DFT results

| Formula | Space group | System | Theory | Result | measured |
|---|---|---|---|---|---|
| Heusler ScPd2Sn | Fm-3m | - | LDA | average volume per atom 16.6 Å^3/atom | volume 17.19 Å³/atom (diffraction) |
| WAs2 (tungsten diarsenide) | C2/m | (100) surface, t_film = 16.0 Å | PBEsol | N(E) within ~0.2 eV of EF 0.584 states/eV per atom | - |
| ZnSe (zinc(II) selenide) | F-43m | using the ZnS cell parameters | PBEsol | mean distance to the closest neighbouring atom 2.320 angstrom; average distance from the Se site to its 4 nearest neighbors 2.320 angstrom | - |
| L12 TaIr3 | - | - | PBEsol | C44 276.9 GPa; Voigt-Reuss-Hill Poisson ratio ν_VRH 0.238; polycrystalline longitudinal sound velocity 5.559 km s⁻¹; polycrystalline transverse sound velocity 3.260 km s⁻¹; Debye temperature derived from elastic moduli 439.6 K | - |